Simulation summary

Calculations on palladium ditelluride (Pnnm, #58) with r2SCAN+rVV10 yield a plasma frequency of 4.16 eV, a rms Fermi velocity of 5.90 ×10⁵ m/s, a resistivity times mean free path of 17.8 ×10⁻¹⁶ Ω m², a lowest plasma frequency of 3.60 eV, a highest plasma frequency of 4.55 eV and a resistivity times mean free path along best axis of 14.4 ×10⁻¹⁶ Ω m². Experiment gives PdTe2 (P-3m1) a plasma energy of 4.5 eV (roughly, in the basal plane, at a low temperature, from the optical conductivity's spectral weight, on a single crystal).
With r2SCAN meta-GGA, we obtain for the Ni-Rh-Ga compound NiRh$_3$Ga$_2$ (P4/mmm, #123) a plasma frequency of 4.21 eV, a rms Fermi velocity of 4.55 ×10⁵ m/s, a resistivity times mean free path of 16.6 ×10⁻¹⁶ Ω m², a lowest plasma frequency of 3.67 eV, a highest plasma frequency of 4.45 eV and a resistivity times mean free path along best axis of 13.9 ×10⁻¹⁶ Ω m².
With r2SCAN meta-GGA, we obtain for the titanium gold silicide TiAuSi$_2$ (Cmcm, #63) a plasma frequency of 3.63 eV, a rms Fermi velocity of 4.15 ×10⁵ m/s, a resistivity times mean free path of 18.8 ×10⁻¹⁶ Ω m², a lowest plasma frequency of 2.97 eV, a highest plasma frequency of 4.06 eV and a resistivity times mean free path along best axis of 16.0 ×10⁻¹⁶ Ω m².
With r2SCAN meta-GGA, we obtain for the Sc-Co-In compound Sc$_3$Co$_8$In (P3m1, #156) a plasma frequency of 3.21 eV, a rms Fermi velocity of 2.45 ×10⁵ m/s, a resistivity times mean free path of 13.5 ×10⁻¹⁶ Ω m², a lowest plasma frequency of 3.04 eV, a highest plasma frequency of 3.29 eV and a resistivity times mean free path along best axis of 12.4 ×10⁻¹⁶ Ω m².
Calculations on the nickel rhodium selenide Ni$_2$RhSe$_4$ (P$\bar{1}$, #2) with r2SCAN meta-GGA yield a plasma frequency of 2.77 eV, a rms Fermi velocity of 3.30 ×10⁵ m/s, a resistivity times mean free path of 23.1 ×10⁻¹⁶ Ω m², a lowest plasma frequency of 2.37 eV, a highest plasma frequency of 3.00 eV and a resistivity times mean free path along best axis of 19.6 ×10⁻¹⁶ Ω m².
With r2SCAN meta-GGA, we obtain for C15 PuIr$_2$ a plasma frequency of 1.74 eV, a rms Fermi velocity of 1.40 ×10⁵ m/s and a resistivity times mean free path of 25.9 ×10⁻¹⁶ Ω m².
With r2SCAN meta-GGA, we obtain for the Mg-In compound MgIn$_4$ (P4/mmm, #123) a plasma frequency of 7.42 eV, a rms Fermi velocity of 11.6 ×10⁵ m/s, a resistivity times mean free path of 10.9 ×10⁻¹⁶ Ω m², a lowest plasma frequency of 6.91 eV, a highest plasma frequency of 7.66 eV and a resistivity times mean free path along best axis of 10.4 ×10⁻¹⁶ Ω m².
With r2SCAN meta-GGA, we obtain for Ca2Cu3ZnGa4 (P-4m2) a plasma frequency of 6.22 eV, a rms Fermi velocity of 8.03 ×10⁵ m/s, a resistivity times mean free path of 10.6 ×10⁻¹⁶ Ω m², a lowest plasma frequency of 5.64 eV, a highest plasma frequency of 6.49 eV and a resistivity times mean free path along best axis of 9.34 ×10⁻¹⁶ Ω m².
With r2SCAN meta-GGA, we obtain for the Sc-Rh-Au-Zn compound ScRhAuZn (I$\bar{4}$m2, #119) a plasma frequency of 5.13 eV, a rms Fermi velocity of 7.14 ×10⁵ m/s, a resistivity times mean free path of 13.6 ×10⁻¹⁶ Ω m², a lowest plasma frequency of 3.43 eV, a highest plasma frequency of 7.44 eV and a resistivity times mean free path along best axis of 6.50 ×10⁻¹⁶ Ω m².
Calculations on La$_6$GeSe$_2$S$_3$ (C2/m, #12) with r2SCAN+rVV10 yield a plasma frequency of 3.07 eV, a rms Fermi velocity of 4.88 ×10⁵ m/s, a resistivity times mean free path of 26.9 ×10⁻¹⁶ Ω m², a lowest plasma frequency of 2.59 eV, a highest plasma frequency of 3.29 eV and a resistivity times mean free path along best axis of 23.7 ×10⁻¹⁶ Ω m².
With r2SCAN meta-GGA, we obtain for the Mg-Zr-Ir compound Mg$_2$Zr$_2$Ir$_3$ (R$\bar{3}$m, #166) a plasma frequency of 4.01 eV, a rms Fermi velocity of 4.86 ×10⁵ m/s, a resistivity times mean free path of 15.6 ×10⁻¹⁶ Ω m², a lowest plasma frequency of 3.42 eV, a highest plasma frequency of 4.28 eV and a resistivity times mean free path along best axis of 13.8 ×10⁻¹⁶ Ω m².
Calculations on the barium magnesium gold arsenide Ba$_2$MgAu$_3$As$_4$ (P$\bar{4}$m2, #115) with r2SCAN meta-GGA yield a plasma frequency of 3.74 eV, a rms Fermi velocity of 8.18 ×10⁵ m/s, a resistivity times mean free path of 30.3 ×10⁻¹⁶ Ω m², a lowest plasma frequency of 0.95 eV, a highest plasma frequency of 4.54 eV and a resistivity times mean free path along best axis of 20.8 ×10⁻¹⁶ Ω m².
Calculations on NbWIr6 (P-6m2) with r2SCAN meta-GGA yield a plasma frequency of 4.79 eV, a rms Fermi velocity of 5.53 ×10⁵ m/s, a resistivity times mean free path of 12.8 ×10⁻¹⁶ Ω m², a lowest plasma frequency of 4.46 eV, a highest plasma frequency of 5.38 eV and a resistivity times mean free path along best axis of 10.3 ×10⁻¹⁶ Ω m².
With r2SCAN+rVV10, we obtain for the barium rhodium copper antimonide Ba$_2$RhCuSb$_2$ (P$\bar{6}$m2, #187) a plasma frequency of 3.68 eV, a rms Fermi velocity of 4.86 ×10⁵ m/s, a resistivity times mean free path of 19.7 ×10⁻¹⁶ Ω m², a lowest plasma frequency of 0.45 eV, a highest plasma frequency of 4.49 eV and a resistivity times mean free path along best axis of 13.3 ×10⁻¹⁶ Ω m².
With r2SCAN meta-GGA, we obtain for the Ca-Mg-Cu compound Ca$_8$Mg$_2$Cu (C2/m, #12) a plasma frequency of 3.19 eV, a rms Fermi velocity of 3.51 ×10⁵ m/s, a resistivity times mean free path of 19.1 ×10⁻¹⁶ Ω m², a lowest plasma frequency of 3.08 eV, a highest plasma frequency of 3.35 eV and a resistivity times mean free path along best axis of 18.0 ×10⁻¹⁶ Ω m².
Calculations on the Mo-Ni-Pt compound Mo$_2$Ni$_3$Pt$_4$ (C2/m, #12) with r2SCAN meta-GGA yield a plasma frequency of 3.43 eV, a rms Fermi velocity of 3.22 ×10⁵ m/s, a resistivity times mean free path of 15.3 ×10⁻¹⁶ Ω m², a lowest plasma frequency of 2.57 eV, a highest plasma frequency of 3.81 eV and a resistivity times mean free path along best axis of 12.6 ×10⁻¹⁶ Ω m².
With r2SCAN+rVV10, we obtain for gold(I) fluoride (Pnma, #62) a plasma frequency of 0.79 eV, a rms Fermi velocity of 2.52 ×10⁵ m/s, a resistivity times mean free path of 233 ×10⁻¹⁶ Ω m², a lowest plasma frequency of 0.33 eV, a highest plasma frequency of 0.95 eV and a resistivity times mean free path along best axis of 145 ×10⁻¹⁶ Ω m².
With r2SCAN meta-GGA, we obtain for the Y-Fe-Ga compound Y$_2$FeGa (P4/mmm, #123) a plasma frequency of 3.42 eV, a rms Fermi velocity of 3.38 ×10⁵ m/s, a resistivity times mean free path of 17.4 ×10⁻¹⁶ Ω m², a lowest plasma frequency of 1.83 eV, a highest plasma frequency of 3.98 eV and a resistivity times mean free path along best axis of 13.1 ×10⁻¹⁶ Ω m².
Calculations on the Sr-Ir-Zn compound SrIrZn$_2$ (Cmcm, #63) with r2SCAN meta-GGA yield a plasma frequency of 4.24 eV, a rms Fermi velocity of 5.11 ×10⁵ m/s, a resistivity times mean free path of 15.9 ×10⁻¹⁶ Ω m², a lowest plasma frequency of 2.78 eV, a highest plasma frequency of 5.19 eV and a resistivity times mean free path along best axis of 11.7 ×10⁻¹⁶ Ω m².
Calculations on the Ba-In-Al compound BaInAl (Pnma, #62) with r2SCAN meta-GGA yield a plasma frequency of 1.80 eV, a rms Fermi velocity of 5.12 ×10⁵ m/s, a resistivity times mean free path of 83.5 ×10⁻¹⁶ Ω m², a lowest plasma frequency of 1.43 eV, a highest plasma frequency of 2.26 eV and a resistivity times mean free path along best axis of 58.1 ×10⁻¹⁶ Ω m².
With r2SCAN meta-GGA, we obtain for the lanthanum zinc silicide La$_4$Zn$_3$Si (P4/mmm, #123) a plasma frequency of 2.61 eV, a rms Fermi velocity of 2.73 ×10⁵ m/s, a resistivity times mean free path of 22.3 ×10⁻¹⁶ Ω m², a lowest plasma frequency of 2.35 eV, a highest plasma frequency of 2.73 eV and a resistivity times mean free path along best axis of 20.2 ×10⁻¹⁶ Ω m².
Calculations on GdVOSe$_2$ (C2/m, #12) with r2SCAN meta-GGA yield a plasma frequency of 0.33 eV, a rms Fermi velocity of 1.62 ×10⁵ m/s, a resistivity times mean free path of 944 ×10⁻¹⁶ Ω m², a lowest plasma frequency of 0.05 eV, a highest plasma frequency of 0.46 eV and a resistivity times mean free path along best axis of 534 ×10⁻¹⁶ Ω m².
With r2SCAN meta-GGA, we obtain for the potassium lithium palladium fluoride KLi$_4$Pd$_3$F$_{12}$ (Im$\bar{3}$, #204) a plasma frequency of 0.45 eV, a rms Fermi velocity of 0.35 ×10⁵ m/s, a resistivity times mean free path of 109 ×10⁻¹⁶ Ω m² and a spin polarisation of current of -100 %.
With r2SCAN meta-GGA, we obtain for the Zr-Ni compound Zr$_3$Ni (Pnma, #62) a plasma frequency of 1.43 eV, a rms Fermi velocity of 1.56 ×10⁵ m/s, a resistivity times mean free path of 40.9 ×10⁻¹⁶ Ω m², a lowest plasma frequency of 1.20 eV, a highest plasma frequency of 1.67 eV and a resistivity times mean free path along best axis of 31.6 ×10⁻¹⁶ Ω m².